Simulation summary

* LiBaMgAlGeN4 [I-4]: PBEsol ΔSCF, scaled to measurement estimated lowest 4f→5d absorption energy of Ce³⁺ 2.23 eV
* Cs2NaGdI6 [Fm-3m]: r²SCAN+U ΔSCF, scaled to measurement estimated lowest 4f→5d absorption energy of Ce³⁺ 3.17 eV
* Ba2P2Se6 [P21/c]: r²SCAN+U ΔSCF, scaled to measurement estimated lowest 4f→5d absorption energy of Ce³⁺ 3.14 eV
* calcium ferrite-type CaAl2O4: r²SCAN+U ΔSCF, scaled to measurement estimated lowest 4f→5d absorption energy of Ce³⁺ 2.65 eV
* Sr3YScO6 [R-3c]: PBEsol ΔSCF, scaled to measurement estimated lowest 4f→5d absorption energy of Ce³⁺ 2.00 eV
* grossular (Ca3Al2Si3O12): PBEsol ΔSCF, scaled to measurement estimated lowest 4f→5d absorption energy of Ce³⁺ 2.65 eV
* Sr2Sc2O5 [C2/m]: r²SCAN+U ΔSCF, scaled to measurement estimated lowest 4f→5d absorption energy of Ce³⁺ 2.93 eV
* Li8Ba3Ca3Si4N12 [P2]: r²SCAN+U ΔSCF, scaled to measurement estimated lowest 4f→5d absorption energy of Ce³⁺ 2.13 eV